Calculated properties

formula & symmetry & case & method & remark & result & experiment \\
\hline
K2Np3O8(SeO3)2 & No. 2 & - & DFT-r2SCAN & - & formation energy relative to the convex hull 0.0 meV atom⁻¹; atomization energy per atom 5.19 eV/atom; mass per unit volume 5.45 g/cm³; formation energy with SOC -2.365 eV/atom & - \\
RbCdBr3 & No. 62 & hole transport & r2SCAN+SOC & - & Seebeck coefficient S at T = 900 K and doping concentration 1e+18 cm⁻³ 818 uV/K; Seebeck coefficient S at T = 900 K and doping concentration 1e+19 cm⁻³ 620 uV/K; Seebeck coefficient S at T = 900 K and doping concentration 1e+20 cm⁻³ 421 uV/K; Seebeck coefficient S at T = 900 K and doping concentration 1e+21 cm⁻³ 224 uV/K & - \\
Na2CuAl3Se6 & No. 15 & - & DFT-r2SCAN & - & modulus of elasticity in shear 17 GPa; Young's modulus 43 GPa & - \\
K2HgTeSe & P21/m & - & DFT-HSE06 & - & calculated E_gap 1.58 eV & - \\
YPtGa6 & No. 123 & - & DFT-r2SCAN & - & minimum Ga–Ga interatomic distance 2.38 angstrom; distance between the nearest platinum and gallium atoms 2.55 angstrom; distance between the nearest yttrium and gallium atoms 3.24 angstrom & - \\
AuTiF6 & No. 12 & - & r2SCAN+U+rVV10 & elastically unstable & C11 29.8 GPa; C12 31.4 GPa; C13 31.4 GPa; C22 107 GPa; C23 43.8 GPa; C33 56.7 GPa & - \\
VPt14Zn & No. 123 & neutral O interstitial defect (O(i)), 32-site supercell, all Δμ = 0 relative to the elemental phases & DFT-r2SCAN & - & defect formation energy 2.10 eV & - \\
ordered Zr0.25Ti0.75O2 & No. 6 & +1.2% uniaxial strain parallel to [010] & r2SCAN+rVV10 & - & direction-averaged hole mass mh (harmonic mean) 1.494 m₀ & - \\
TiF4 & No. 15 & - & r2SCAN+rVV10 & without LO-TO splitting & ω_max(Γ) 790 cm⁻¹ & - \\
KAgO & No. 139 & - & DFT-HSE06 & - & calculated smallest valence-to-conduction band separation at the same k-point 2.97 eV & - \\
VHSe & No. 11 & - & r2SCAN+rVV10 & - & resistivity–mean free path product along the worst axis 465 ×10⁻¹⁶ Ω m² & - \\
Fe2Sb2SeS & P-1 & - & DFT-PBEsol & - & energy relative to the composition-weighted average of FeSbSe and FeSbS in their P21/c forms 9.646 meV atom⁻¹ & - \\
LaInTeO6 & No. 163 & hole transport & r2SCAN+SOC & The holes are so heavy that they may hop rather than move in bands, which the calculation assumes & Seebeck coefficient S at T = 900 K and doping concentration 1e+18 cm⁻³ 875 uV/K; Seebeck coefficient S at T = 900 K and doping concentration 1e+19 cm⁻³ 677 uV/K; Seebeck coefficient S at T = 900 K and doping concentration 1e+20 cm⁻³ 479 uV/K; Seebeck coefficient S at T = 900 K and doping concentration 1e+21 cm⁻³ 281 uV/K & - \\
HgTe & F-43m & - & r2SCANh & - & atomic volume 35.2 Å³ per atom & volume = 34.01 Å³/atom (diffraction) \\
Zr5Sn3Ge & No. 193 & - & DFT-r2SCAN & - & modulus of elasticity in shear 77.3 GPa; Young's modulus 190 GPa; Poisson coefficient 0.23; mass per unit volume 7.60 g/cm³; bulk modulus 116 GPa; elastic anisotropy index Aᵁ 0.01 & - \\
ZrSn2S5Se & No. 156 & ε_biax = -1.6% in the (0001) plane & HSE06+D3(BJ) & without LO-TO splitting & ω_max(Γ) 383 cm⁻¹ & - \\
Lu2Si2O7 & No. 14 & - & SevenNet-0 (machine-learned potential) & - & bulk modulus 140 GPa & - \\
La2PtO4 & No. 64 & hole transport & HSE06+SOC & - & Seebeck coefficient S at T = 300 K and doping concentration 1e+18 cm⁻³ 648 uV/K; Seebeck coefficient S at T = 300 K and doping concentration 1e+19 cm⁻³ 450 uV/K; Seebeck coefficient S at T = 300 K and doping concentration 1e+20 cm⁻³ 264 uV/K; Seebeck coefficient S at T = 300 K and doping concentration 1e+21 cm⁻³ 142 uV/K & - \\
TaWGeSi3 & P4mm & - & DFT-r2SCAN & - & lattice parameter a 3.266 angstrom; c-axis length 8.064 angstrom; mass per unit volume 10.07 g/cm³; average distance from each atom to its closest neighbor 2.640 angstrom; mean separation ⟨d⟩ between tungsten and its 10 closest neighbors 2.670 angstrom & - \\
B19 TiAu & Pmma & (100) surface, ending in TiAu over TiAu & DFT-r2SCAN & - & WF 4.38 eV & - \\
Si→P substitution at the NiSi(212)/Si(001) junction interface & - & 0.56 x 10^14 cm^-2 & DFT-r2SCAN & a nearly equal site gives another shift; the contact is strongly strained; the reference site may not be converged; an idealized interface; this method failed its lab check & ΔE_seg (bulk Si → interface) -0.62 eV; segregation energy E_seg from the NiSi interior -0.61 eV & - \\
LiLa4AuO8 & Cmmm & - & DFT-r2SCAN & - & dω/dP of the highest-frequency phonon 3.9 cm-1/GPa; mode gamma of the highest-energy phonon 0.78; lowest mode gamma of vibrations at 50 cm-1 or higher -0.17; K 123 GPa & - \\
Ti2TaCo & No. 123 & - & DFT-r2SCAN & - & electronic density of states N(EF) with SO coupling 0.82 per eV per atom; spin-orbit-corrected cohesive energy E_coh 5.53 eV/atom & - \\
Ni2PdAl2 & No. 127 & - & DFT-r2SCAN & - & formation energy from the elements -0.58 eV/atom & - \\
O1-NiO2 & No. 164 & uniaxial ε_[1-100] = +1.6%, ε⊥ = 0 & r2SCAN+D3(BJ) & - & lowest ω_opt(Γ) (< 0 if imaginary) 522.1 cm⁻¹ & - \\
GaTa2F11 & No. 72 & - & DFT-r2SCAN & - & principal EFG component Vzz at the Ga site 0.86 ×10²¹ V/m²; (Vxx − Vyy)/Vzz at the Ga site 0.10; modulus of the gallium nuclear quadrupole coupling e²Qq/h 3.55 MHz; highest zero-field quadrupole resonance frequency of the Ga nuclei 1.78 MHz; principal EFG component Vzz at the Ta site 46.9 ×10²¹ V/m²; (Vxx − Vyy)/Vzz at the Ta site 0.56 & - \\
Hf3Rh2PdGaAl2 & No. 38 & - & DFT-r2SCAN & - & distance between the nearest palladium and aluminum atoms 2.54 angstrom; distance between the nearest palladium and gallium atoms 2.58 angstrom; distance between the nearest rhodium and aluminum atoms 2.69 angstrom; distance between the nearest hafnium and rhodium atoms 2.75 angstrom & - \\
Cu3CrS4 & P-43m & - & DFT-r2SCAN & - & (Vxx − Vyy)/Vzz at the S site 0.00; modulus of the sulfur nuclear quadrupole coupling e²Qq/h 0.542 MHz; highest zero-field quadrupole resonance frequency of the S nuclei 0.271 MHz & - \\
LuNi2O4 & No. 227 & (100) facet, outermost layer half a plane of Lu, subsurface 2 O & DFT-r2SCAN & - & WF 5.05 eV & - \\
Lu4O4Se3 & No. 38 & - & DFT-r2SCAN & - & formation energy from the elements -3.02 eV/atom & - \\
YbRh2Ge2 & No. 139 & (101) facet, outermost layer half a plane of Yb, subsurface Rh & DFT-r2SCAN & - & WF 3.54 eV & - \\
Th2Zn17 & No. 166 & - & DFT-r2SCAN & metallic, and in good metals electrons carry most of the heat & B/G 1.51; longitudinal speed of sound 4.71 km s⁻¹; transverse speed of sound 2.79 km s⁻¹; mean sound velocity vm 3.09 km s⁻¹; TD 366 K; lower limit of lattice thermal conductivity 0.90 W m-1 K-1 & - \\